First-principles data

r2SCAN+rVV10 run on ordered Hg0.8Cd0.2Se in P3m1, #156 finished: average volume per atom = 28.9 Å3/atom
r2SCAN+D3 run on Ni3(BO3)2 in Pnnm (remark: D3 may have made this false) finished: average volume per atom = 9.0 Å3/atom [measured: volume 9.07 Å³/atom (diffraction)]